Simulation summary

| compound | symmetry | functional | remark | B/G ratio | longitudinal speed of sound [km/s] | transverse acoustic velocity [km/s] | average speed of sound [km/s] | TD [K] | minimum lattice thermal conductivity [W/m·K] | experimental value |
|---|---|---|---|---|---|---|---|---|---|---|
| Sr2RhIrZn6 | R-3m, no. 166 | r²SCAN | metallic, and in good metals electrons carry most of the heat | 3.64 | 3.74 | 1.68 | 1.89 | 203 | 0.51 | - |
| Ba3CoNb2O9 | P-3m1 | r²SCAN+U | - | 1.90 | 6.23 | 3.46 | 3.86 | 479 | 1.3 | - |
| La2MnCuAs2O2 | P-4m2, no. 115 | r²SCAN | metallic, and in good metals electrons carry most of the heat | 1.94 | 4.55 | 2.52 | 2.80 | 315 | 0.76 | - |
| Sc2PdPtGa4 | Amm2, no. 38 | r²SCAN | metallic, and in good metals electrons carry most of the heat | 2.18 | 4.92 | 2.63 | 2.93 | 341 | 0.86 | - |
| Au4SnSb | P1, no. 1 | r²SCAN | metallic, and in good metals electrons carry most of the heat | 7.23 | 2.93 | 1.00 | 1.14 | 120 | 0.35 | - |
| C5H7ClNO4PZn | P2_1/c, no. 14 | r²SCAN+rVV10 | - | 2.52 | 3.94 | 2.01 | 2.25 | 304 | 0.91 | - |
| C14H11N5 | P-1, no. 2 | r²SCAN+rVV10 | - | 2.51 | 3.81 | 1.94 | 2.17 | 307 | 0.96 | - |
| CuAu-type LiBi | - | r²SCAN | metallic, and in good metals electrons carry most of the heat | 3.55 | 2.63 | 1.19 | 1.34 | 139 | 0.34 | Debye temperature = 133 K (calorimetric, T^3 term of low-temperature heat capacity in 1 kOe) |
| RbCd(CO3)F | P-6m2, no. 187 | r²SCAN | - | 2.69 | 4.71 | 2.35 | 2.64 | 321 | 0.88 | - |
| Bi5CuS8 | C2 | r²SCAN | - | 1.97 | 3.37 | 1.85 | 2.06 | 211 | 0.46 | - |
| KNaPt(CN)4·3H2O | Cc | r²SCAN+rVV10 | - | 2.87 | 3.76 | 1.83 | 2.06 | 265 | 0.77 | - |
| HfNb3V8 | P3m1, no. 156 | r²SCAN | metallic, and in good metals electrons carry most of the heat | 7.70 | 5.26 | 1.75 | 1.99 | 239 | 0.79 | - |
| ZrMn6GaSn5 | P-6m2, no. 187 | r²SCAN | metallic, and in good metals electrons carry most of the heat | 1.27 | 4.34 | 2.69 | 2.96 | 336 | 0.78 | - |
| Cs2CaTa6Cl18 | R-3, no. 148 | r²SCAN | - | 1.59 | 2.91 | 1.70 | 1.89 | 192 | 0.41 | - |
| triclinic ZnMoO4 | - | r²SCAN | - | 2.66 | 5.03 | 2.52 | 2.82 | 346 | 0.95 | - |
| SrNiF6 | R-3m, no. 166 | r²SCAN+U | - | 2.26 | 4.87 | 2.57 | 2.87 | 373 | 1.1 | - |
| Sc2Te3 | R-3m | r²SCAN+rVV10 | - | 1.54 | 3.28 | 1.94 | 2.15 | 206 | 0.41 | - |
| KAg2SbS3 | P-1 | r²SCAN | - | 2.50 | 3.06 | 1.56 | 1.75 | 178 | 0.40 | - |
| MgAlF5 | C2/c, no. 15 | r²SCAN | - | 2.10 | 7.04 | 3.80 | 4.24 | 568 | 1.7 | - |
| SrGa2P2 | R-3m, no. 166 | r²SCAN | - | 1.35 | 5.56 | 3.39 | 3.75 | 396 | 0.86 | - |
| BaMn3(P2O7)2 | P2_1/c, no. 14 | r²SCAN+U | - | 2.04 | 6.03 | 3.28 | 3.66 | 467 | 1.3 | - |
| β-K2Te2 | - | r²SCAN+rVV10 | - | 2.04 | 2.70 | 1.47 | 1.64 | 142 | 0.27 | - |
| PrCdTl | P6_3/mmc, no. 194 | r²SCAN | metallic, and in good metals electrons carry most of the heat | 1.67 | 3.35 | 1.93 | 2.15 | 212 | 0.44 | - |
| BaGa2AlGe | Imm2, no. 44 | r²SCAN | metallic, and in good metals electrons carry most of the heat | 1.72 | 4.17 | 2.39 | 2.65 | 279 | 0.62 | - |